Simulation summary

DFT (PBEsol) run on In5BNAs5 (space group Cm) finished: cell volume per atom = 23.1 Å^3/atom
TM run on Cd4SnS5 (space group I4/mmm) finished: cell volume per atom = 20.7 Å^3/atom
DFT (r2SCAN) run on NiInZrSe3 (space group Cmcm) finished: cell volume per atom = 22.7 Å^3/atom
r2SCAN+rVV10 run on wurtzite InBi finished: cell volume per atom = 37.8 Å^3/atom; vs expt.: InBi (P4/nmm): volume = 29.88 Å³/atom (diffraction)